Simulation summary

C2MgN2S2 (P2_1/c, monoclinic); r²SCAN+D3(BJ); computed VBM–CBM gap 3.7 eV
Na2CeAcSe4 (P2/m); HSE06 hybrid DFT; computed VBM–CBM gap 2.9 eV
CuHgZrI6 (Cm, monoclinic); r²SCAN+rVV10; computed VBM–CBM gap 0.0 eV
K2ZnSe2 (Ibam, orthorhombic); r2SCAN meta-GGA; computed VBM–CBM gap 2.8 eV [experimental value: band gap = 3.4 eV (powder, diffuse reflectance)]
TaRhNi4 (F-43m, cubic), +1.5% biaxial strain parallel to (001), zero out-of-plane strain; HSE06 hybrid DFT; computed VBM–CBM gap 0.0 eV
Li4SnSe4 (Pnma, orthorhombic); HSE06 hybrid DFT; computed VBM–CBM gap 2.6 eV
CoNiW2P4 (P-3m1, trigonal), external pressure of 1.5 GPa; AM05; computed VBM–CBM gap 0.0 eV
Bi4SeTe5 (C2/m, monoclinic); HLE17; computed VBM–CBM gap 0.7 eV
CdZnSSe (P-4m2), on the lattice of MgZnSSe; HSE06 hybrid DFT; computed VBM–CBM gap 2.3 eV [experimental value: Cd0.5Zn0.5S0.5Se0.5 (wurtzite, P63mc): band gap = 2.45 eV (film, 300 K, optical transmission)]
LiPbCeBr6 (P-31c, trigonal); HSE06 hybrid DFT; computed VBM–CBM gap 4.2 eV
Y4HfRh5 (P4/mmm); DFT (PBEsol); computed VBM–CBM gap 0.0 eV
TmAcWO6 (P312, trigonal); HSE06 hybrid DFT (remark: 4f levels left out); computed VBM–CBM gap 4.7 eV
CsScP2S7 (C2, monoclinic); HSEsol; computed VBM–CBM gap 3.1 eV
AgCuHgGeSe4 (I-4, tetragonal); optB86b-vdW; computed VBM–CBM gap 0.0 eV
Zr2TiRh4As4 (Pm, monoclinic); HSE06 hybrid DFT; computed VBM–CBM gap 0.0 eV
AuGePSe (R3m, rhombohedral); HSE12s; computed VBM–CBM gap 0.0 eV
CaInGe (P6_3/mmc, hexagonal); HISS; computed VBM–CBM gap 0.0 eV
monoclinic silicon arsenide (C2/m, monoclinic), external pressure of 3 GPa; rev-vdW-DF2; computed VBM–CBM gap 0.6 eV [experimental value: SiAs (C2/m) at ambient pressure: band gap = 1.45 eV (powder, diffuse reflectance)]
MgLa2HfO6 (R-3), on the lattice of MgLa2GeO6; r2SCAN meta-GGA; computed VBM–CBM gap 5.1 eV
CsNaNpF6 (P-31c); HSE06 hybrid DFT; computed VBM–CBM gap 4.2 eV
Hf2Ta2O9 (Ima2, orthorhombic); HSE06 hybrid DFT; computed VBM–CBM gap 4.2 eV
Sc2Zn (Cmcm, orthorhombic); r2SCAN meta-GGA; computed VBM–CBM gap 0.0 eV
In2GaTe2S (P4mm, tetragonal), external pressure of 2 GPa; rev-vdW-DF2; computed VBM–CBM gap 0.0 eV
Sc2ZrO5 (Cmcm); HSE06 hybrid DFT; computed VBM–CBM gap 6.2 eV